## monoclinic MgSe$_{2}$TeZn$_{2}$ (space group Cm, No. 8)
PET-OMat-S (machine-learned potential) results
Tr(κ$_{L}$)/3 at room temperature: 8.725 W/mK
κ$_{l}$,avg (300 K, no isotope scattering): 9.015 W/mK

## double perovskite Cl$_{6}$Cs$_{2}$InNa
DFT (r2SCAN) results
Tr(κ$_{L}$)/3 at room temperature: 0.568 W/mK
κ$_{l}$,avg (300 K, no isotope scattering): 0.569 W/mK
lab value: thermal conductivity = 0.43 W/(m K) (single crystal, 295 K, frequency-domain thermoreflectance)